DFT results

DFT-HSE06 run on Cl6KYZn (space group No. 163) finished: calculated electronic band gap = 6.0 eV
DFT-r2SCAN run on Sc3Au4Al7 (space group C2/m) finished: calculated electronic band gap = 0.0 eV
HSE06@PBE run on BiSbSe2Te (space group No. 160), ultrathin sheet, layer count 2 finished: calculated electronic band gap = 1.1 eV [experiment: bulk BiSbSe2Te (phase not stated): band gap = 0.3 eV (single crystal, approximate, bulk gap of topological insulator)]
DFT-HSE06 run on FSeTl2 (space group No. 129) finished: calculated electronic band gap = 0.0 eV
DFT-HSE06 run on BiBrCaO2 (space group No. 11) finished: calculated electronic band gap = 4.5 eV
DFT-HSE06 run on AgPdF6 (space group P-1) finished: calculated electronic band gap = 2.3 eV
DFT-HSE06 run on Br2RbTl (space group No. 123) finished: calculated electronic band gap = 2.7 eV
DFT (LDA) run on Sr6Al4AsP7 (space group P1) finished: calculated electronic band gap = 1.2 eV
evGW0@r2SCAN run on BrNTi (space group No. 166) finished: calculated electronic band gap = 1.9 eV
DFT (LDA) run on BiSbSe3 (space group No. 11) finished: calculated electronic band gap = 0.3 eV
DFT-PBEsol run on Cd8GaSi (space group No. 1), keeping the In8GaSi lattice finished: calculated electronic band gap = 0.0 eV
DFT-HSE06 run on ordered Au2In0.5Al0.5 (space group No. 11) finished: calculated electronic band gap = 0.0 eV
DFT-HSE06 run on CoRhW2 (space group No. 1), P1 ordering, 50% unlike pairs finished: calculated electronic band gap = 0.0 eV
DFT-r2SCAN run on InNiPd4 (space group No. 65), pressure: 6 GPa finished: calculated electronic band gap = 0.0 eV
DFT (LDA) run on Ag5In4 (space group No. 2), (001) surface, 8.8 Å thick layer finished: calculated electronic band gap = 0.0 eV
DFT-HSE06 run on ZrTiSi (space group P4/nmm), 1 + 1 superlattice finished: calculated electronic band gap = 0.0 eV
G0W0 from PBE run on S11Ta2Tl4 (space group No. 2), cell and ions relaxed in r2SCAN+rVV10 finished: calculated electronic band gap = 2.3 eV
DFT-HSE06 run on AuIn8Pd6 (space group No. 148), (0001) surface, 11.0 Å thick layer finished: calculated electronic band gap = 0.0 eV
DD-RSH-CAM run on ordered In0.75Ga0.25Te0.25Se0.25S0.5 (space group No. 6) finished: calculated electronic band gap = 1.4 eV
GW (G0W0 from PBE) run on BeS2Zn (space group No. 31) finished: calculated electronic band gap = 4.1 eV
DFT-HSE06 run on Li2NiO4Pb (space group No. 74) finished: calculated electronic band gap = 2.3 eV
DD-r2SCANH run on YCuSSe (space group Cmm2) finished: calculated electronic band gap = 2.1 eV
r2SCAN+rVV10 run on B2Ni3 (space group No. 71) finished: calculated electronic band gap = 0.0 eV
DFT-PBEsol run on O3Tb2 (space group No. 164) finished: calculated electronic band gap = 0.0 eV [experiment: O3Tb2 (Ia-3): band gap = 3.8 eV (optical edge)]